Calculated properties

r2SCAN+rVV10 run on P6/mmm NbAu2(10-11) on P41212 SiO2(100) finished: closest atomic contact across the interface = 1.90 Å
harmonic phonons (r2SCAN+U, with PBEsol+U's Born charges) run on Mg3VO4 (Pm-3m) finished: lowest optical phonon frequency at Γ from r2SCAN+U (negative if imaginary) = 245 1/cm, max. phonon frequency at q = 0 (r2SCAN+U, without NAC) = 535 1/cm, r2SCAN+U frequency of the lowest cell-doubling zone-boundary phonon (imaginary modes listed as negative) = 181 1/cm, lowest phonon frequency ω_min in r2SCAN+U (negative if imaginary, otherwise set to 0) = 0 1/cm, upper limit of the r²SCAN+U phonon spectrum = 685 1/cm, r²SCAN+U mean phonon frequency ⟨ω⟩ = 383 1/cm
optB86b-vdW run on L12 Au3Ni (Pm-3m, cubic) finished: cell volume per atom = 16 A^3/atom
r2SCAN+U run on triclinic F1 Li2 Mn1 O2 (P-1, triclinic) finished: calculated bandgap energy = 1.9 eV
r²SCAN run on L10 MnPd (P4/mmm, tetragonal) finished: net spin moment = 0.0 μ_B/atom
r²SCAN run on orthorhombic Ge2 La1 Mg5 (Immm, orthorhombic) finished: colour parameter L* = 78, redness (a*) = 3, colour coordinate b* = -3, C* = 5
r²SCAN run on BaRhIn3Sn (Pmma) finished: EFG Vzz (Sn) = 7.22 ×10²¹ V/m², EFG asymmetry (Sn) = 0.19
HSE06+D3 run on tetragonal C1 O2 (P4_2/mnm, tetragonal), initially P42/mnm (remark: doubtful: two programs disagree under rVV10) finished: cell volume per atom = 15 A^3/atom [experiment: C1 O2 (Pa-3): volume = 14.82 Å³/atom (150 K, diffraction)]
r2SCAN+rVV10 run on orthorhombic Bi2 Cs1 Na1 Pd1 (Cmcm, orthorhombic) finished: distance between the nearest palladium and bismuth atoms = 2.75 Å, distance between the nearest sodium and palladium atoms = 2.96 Å, distance between the nearest cesium and bismuth atoms = 3.90 Å
r²SCAN run on tetragonal Ga1 Nb9 Pt4 (I4/mcm, tetragonal) finished: imaginary part of the interband dielectric function at 0.5 eV = 117, imaginary part of the interband dielectric function at 0.75 eV = 87, imaginary part of the interband dielectric function at 1 eV = 61, imaginary part of the interband dielectric function at 1.25 eV = 44, imaginary part of the interband dielectric function at 1.5 eV = 37, imaginary part of the interband dielectric function at 2 eV = 31
r²SCAN run on hexagonal As1 Hf2 P1 (P6_3/mmc, hexagonal) finished: imaginary part of the interband dielectric function at 3 eV = 10, imaginary part of the interband dielectric function at 5 eV = 10
HSE06 run on Cd4HgSeTe4 (R3m) finished: calculated Eg^dir = 0.780 eV
r²SCAN run on Y2Ni12As7 (P-6) finished: mean atoms-in-molecules (AIM) basin volume for Y = 14.3 Å^3, mean atoms-in-molecules (AIM) basin volume for Ni = 11.6 Å^3, mean atoms-in-molecules (AIM) basin volume for As = 16.6 Å^3
r2SCAN+rVV10 run on 2H-MoTe2 finished: lattice parameter along the a axis = 3.546 Å, lattice constant c = 14.21 Å, mass density = 7.538 g/cm³, average nearest-neighbor distance = 2.724 Å, shortest Te–neighbor distance in the first coordination shell = 2.724 Å, maximum first-shell bond length around tellurium = 2.724 Å [experiment: a = 3.519, c = 13.964 Å (2H, slightly Te-deficient, MoTe2-x with x 0.01 to 0.1), density = 7.7 g/cm³]
r²SCAN run on monoclinic C1 La2 Ru2 Si2 (C2/m, monoclinic) finished: average interband dielectric loss factor ε″ over the 800–2500 nm band = 25
r2SCAN with spin–orbit coupling run on monoclinic Ag1 Au1 P3 (C2/m, monoclinic) (remark: The undoped crystal's own electrons and holes change the coefficient by 10 μV/K or more up to 10¹⁸ per cm³ at 300 K, up to 10¹⁹ at 600 K and up to 10²⁰ at 900 K, and the second set's often at heavier doping and lower temperature too. Those values, of which some even have their sign reversed, hang on the gap, and on giving electrons and holes the same relaxation time. r2SCAN usually makes a gap too narrow. HSE06 gives these bands a gap of 0.56 eV) finished: intrinsic Seebeck coefficient at room temperature with DOS scattering = -179 uV/K, intrinsic Seebeck coefficient at 600 K with DOS scattering = -142 uV/K, intrinsic Seebeck coefficient at 900 K with DOS scattering = -123 uV/K
r²SCAN run on triclinic Cd3 Na2 O14 P4 (P-1, triclinic) finished: electron–LO-phonon coupling constant αe = 2.67, electron polaron stabilization energy = 144 meV, conduction-band polaron mass = 0.81 mₑ, αh = 8.64, average LO phonon energy = 52 meV
r2SCAN+rVV10 run on (100)-oriented triclinic CdC12N2H10Br2 surface (P-1, triclinic), top layer Br, then H, from the bulk band edges finished: surface EA = 4.6 eV
r2SCAN+rVV10 run on triclinic Fr1 Sb2 Se4 (P-1, triclinic) finished: per-atom electron population of the occupied Sb(5s) states = 1.8, centre of gravity of the occupied Sb 5s states with respect to the top of the valence band = -8.56 eV, per-atom electron population of the occupied Sb(5p) states = 2.6, per-atom electron population of the occupied Se(4p) states = 4.5, centre of gravity of the occupied Se 4p states with respect to the top of the valence band = -2.38 eV
r²SCAN run on monoclinic B2 Ir1 Ni3 (C2/m, monoclinic) finished: Fermi-level density of states g(EF) in the presence of SOC = 0.41 per eV per atom, cohesive energy Ec including the spin-orbit interaction = 5.62 eV atom⁻¹
PET-OMat-S (machine-learned potential) run on rhombohedral Ag1 Cu2 Hf3 S8 (R-3m, rhombohedral) finished: ΔHf = -1.0 eV atom⁻¹
r2SCAN+rVV10 run on Sr3Al2O6 (P21) finished: net spin moment = 0.0 μ_B/atom
r²SCAN run on orthorhombic Ge1 La2 S5 (Pbam, orthorhombic) finished: ΔHf = -1.7 eV atom⁻¹
r²SCAN run on orthorhombic Co1 Nb1 Ta1 (Fmmm, orthorhombic) finished: ratio of absorption cross-section to particle volume for a small sphere suspended in water at wavelengths of 400 to 700 nm = 11 μm²/μm³, ratio of absorption cross-section to particle volume for a small sphere suspended in water at wavelengths of 700 to 1350 nm = 3.3 μm²/μm³